compound, symmetry, system, theory, result, expt.
beta-cobalt monoaluminide, -, "ε_[001] = -2%, uniaxial", DFT (PBEsol), density of states within about 0.2 eV of the Fermi energy 0.416 states/eV per atom; free-carrier plasma energy averaged over all directions 4.100 eV; intraband plasma frequency ωp (E ∥ ab) 4.161 eV; ωp ∥ c 3.975 eV; directionally averaged resistivity–mean free path product 16.28 10⁻¹⁶ Ω m²; resistivity–mean free path product in the basal plane 15.29 10⁻¹⁶ Ω m², -
tantalum hafnium carbide (TaHfC₂), R3̄m, -, DFT (PBEsol), density of states within about 0.2 eV of the Fermi energy 0.276 states/eV per atom; average Fermi velocity 7.480 10⁵ m/s; G_Hill 221.3 GPa; VRH Young's modulus 533.2 GPa; elastic constant C11 585.5 GPa; elastic constant C12 142.3 GPa, "TaHfC2 (alloy, Fm-3m): Young's modulus = 549 GPa (95.7% dense)"